Calculated properties

hybrid DFT (HSE06) predicts that VMo [P4/nmm] has an energy of formation of -0.11 eV/atom.
DFT (r2SCAN) predicts that the magnesium silicide MgSi [Cmcm] has an energy of formation of -0.01 eV/atom.
r²SCAN+rVV10 predicts that CuPN2 [I-42d] has an energy of formation of -0.33 eV/atom.
SevenNet-l3i5 (machine-learned potential) predicts that Mg2CdGeO4 [Cm] (remark: doubtful: it includes the strain energy of another functional's geometry) has an energy of formation of -1.57 eV/atom.
DFT (r2SCAN) gives the bismuth scandium telluride BiSc3Te2 [R-3m] an energy of formation of -1.18 eV/atom.
r²SCAN+rVV10 predicts that the tungsten molybdenum oxide WMoO5 [I-42d] has an energy of formation of -2.12 eV/atom.
DFT-LDA gives TiGa2Al [I4/mmm] an energy of formation of -0.43 eV/atom.
r²SCAN+rVV10 gives C12H20O4 [P21] an energy of formation of -0.32 eV/atom.
r²SCANh predicts that wittichenite BiCu3S3 has an energy of formation of -0.33 eV/atom. Experiment gives it a formation enthalpy of -0.311 eV per atom (at 298 K, by electromotive force measurements).
MACE-MPA-0+D3(BJ) (machine-learned potential) predicts that a sheet of GaSBr [Pmn21] (1 layer) has an energy of formation of -0.91 eV/atom.
SCAN+rVV10 gives BAlNP [Pmc21] an energy of formation of -0.46 eV/atom.
DFT (r2SCAN) gives the lanthanum tantalum nitride LaTa2N4 [Cmcm] an energy of formation of -1.47 eV/atom.
DFT (r2SCAN) gives the scandium iridium zinc boride Sc2Ir5ZnB2 [P4/mbm] an energy of formation of -0.85 eV/atom.
PBEsol+D3 gives K2NaSbO4 [I-4] an energy of formation of -1.67 eV/atom.
hybrid DFT (HSE06) predicts that the copper strontium selenide Cu2SrSe2 [P-3m1] has an energy of formation of -1.05 eV/atom.
DFT (PBEsol) gives the cesium molybdenum bromide Cs2MoBr5 [P4/mmm] (remark: not the ground state) an energy of formation of -1.30 eV/atom.
r²SCAN+rVV10 predicts that the sodium thallium lead chloride Na3Tl3PbCl8 [R-3m] has an energy of formation of -1.59 eV/atom.
r²SCAN+rVV10 gives Cs3TbDy2Se6 [C2/m] an energy of formation of -2.04 eV/atom.
DFT-LDA gives In2GaAlSb4 [Pmm2] an energy of formation of -0.12 eV/atom.
DFT (PBEsol) gives Y2Ni3 [Cmce] an energy of formation of -0.42 eV/atom.
DFT (r2SCAN) predicts that Cu2CdGeS3Se [Cm] has an energy of formation of -0.51 eV/atom.
DFT (r2SCAN) predicts that Ag2Ta2O3F6 [P212121] has an energy of formation of -2.71 eV/atom.
DFT (r2SCAN) gives the lithium americium titanium oxide LiAmTi2O6 [Pmc21] an energy of formation of -3.20 eV/atom.
DFT (r2SCAN) gives Mg3AgIn4 [C2/m] an energy of formation of -0.03 eV/atom.
DFT (r2SCAN) predicts that the La-Y-Rh compound LaY5Rh6 [Immm] has an energy of formation of -0.82 eV/atom.
r²SCAN+rVV10 gives Sr2Cd2SbAsF2 [R3m] an energy of formation of -1.96 eV/atom.
r²SCAN+rVV10 gives KBaInP2 [Pbcm] an energy of formation of -0.79 eV/atom.
DFT (r2SCAN) gives the Fe-Rh-Al compound Fe2Rh3Al [Cmmm] an energy of formation of -0.54 eV/atom.
DFT (r2SCAN) gives Na3TaS2Se2 [Fmm2] an energy of formation of -1.26 eV/atom.
DFT-LDA predicts that C9H3F2NO2S [C2/c] (remark: doubtful: it includes the strain energy of another functional's geometry) has an energy of formation of -0.28 eV/atom.
r²SCAN+D3(BJ)-ATM gives the magnesium mercury cadmium sulfide MgHgCdS3 [Imm2] an energy of formation of -0.94 eV/atom.
r²SCAN+rVV10 predicts that Hg4MgSe4Te [Imm2] has an energy of formation of -0.41 eV/atom.